DFT-r2SCAN predicts that Al3AsGa2Sb4 [Cm] (-1% uniaxial strain along [010]) has a calculated lowest direct band-gap energy E_dir of 0.766 eV.
GW (G₀W₀@r2SCAN) predicts that V2MoO8 [Cmm2] has a calculated lowest direct band-gap energy E_dir of 2.500 eV.
DFT (LDA) predicts that PtS6Zr2 [P-31m] (+2% biaxial strain in the (0001) plane, other dimensions held) has a calculated lowest direct band-gap energy E_dir of 1.172 eV.
DFT-HSE06 gives BrCl5Cs2Sn [I4mm] a calculated lowest direct band-gap energy E_dir of 3.561 eV.
evGW@r2SCAN predicts that CdS4Zn3 [Amm2] has a calculated lowest direct band-gap energy E_dir of 3.554 eV. Measurements on Cd0.25Zn0.75S (alloy, P63mc) find a band gap of 3.2 eV (film, optical absorption).
vdW-DF3-opt1 predicts that BeCdHgS3 [P3m1] has a calculated lowest direct band-gap energy E_dir of 0.753 eV.
DFT-r2SCAN gives Al2BaHf2O8 [P-3] a calculated lowest direct band-gap energy E_dir of 4.904 eV.
DFT-HSE06 predicts that CaHHgP [P63mc] has a calculated lowest direct band-gap energy E_dir of 1.493 eV.
DFT-HSE06 predicts that AuAgO2 [Pmna] has a calculated lowest direct band-gap energy E_dir of 2.068 eV.
DFT-HSE06 gives LaO8Ta2Y [P2] (+2.4% biaxial strain in the (001) plane) a calculated lowest direct band-gap energy E_dir of 5.780 eV.
HSE12s predicts that Cd2CuGaSe4 [I-4] has a calculated lowest direct band-gap energy E_dir of 1.456 eV, a harmonic mean of the directional hole effective masses of 0.304 m0, a Hill shear modulus of 22.52 GPa, an E_VRH of 59.68 GPa, an elastic constant C11 of 76.56 GPa and an elastic constant C12 of 48.56 GPa.
r2SCANh gives Li3NbO9Ta2 [Cmmm] a calculated lowest direct band-gap energy E_dir of 3.663 eV.
DD-RSH-CAM predicts that AuClINa [R3m] has a calculated lowest direct band-gap energy E_dir of 5.269 eV.
N12-SX predicts that HP1-SiS2 [P21/c] has a calculated lowest direct band-gap energy E_dir of 4.570 eV.
rev-vdW-DF2 predicts that C16H28N2O2Zn [C2] has a calculated lowest direct band-gap energy E_dir of 2.829 eV.
DFT-HSE06 predicts that GaO3Sb [R3m] has a calculated lowest direct band-gap energy E_dir of 4.684 eV.
DFT-HSE06 gives ZnO [P63mc] (+1% biaxial strain in the (11-20) plane) a calculated lowest direct band-gap energy E_dir of 2.349 eV, an E_strain of 1.554 meV atom⁻¹ and a mean in-plane stress (negative in compression) of 2.106 GPa. In experiments on unstrained ZnO (wurtzite, P63mc), the band gap is 3.2 eV.
DD-r2SCANH gives C14H4S12 [P-1] (-1% biaxial strain in the (001) plane) a calculated lowest direct band-gap energy E_dir of 2.694 eV.
r2SCANh predicts that GaKSe2 [C2/c] (+2.4% biaxial strain in the (001) plane) has a calculated lowest direct band-gap energy E_dir of 3.535 eV.
evGW0@r2SCAN gives NbO4Sc [Cmmm] (+1.6% uniaxial strain along [100]) a calculated lowest direct band-gap energy E_dir of 3.879 eV. As measured, NbO4Sc (P2/c) has an optical gap of 4.8 eV (from a fit with excitons, not a Tauc plot, at room temperature, by diffuse reflectance, on a powder).
r2SCAN+D3(BJ) gives C2H5Cl [P21/c] (at 2 GPa) a calculated lowest direct band-gap energy E_dir of 5.986 eV.
DFT-PBEsol predicts that Br6KNaPb2 [R3] (+0.8% uniaxial strain along [1-100]) has a calculated lowest direct band-gap energy E_dir of 2.667 eV.
evGW0@r2SCAN predicts that BSe [R-3m] (+1.6% biaxial strain in the (0001) plane) has a calculated lowest direct band-gap energy E_dir of 4.150 eV.
ωB97X predicts that As2STe2 [R-3m] (at 2 GPa) has a calculated lowest direct band-gap energy E_dir of 4.985 eV.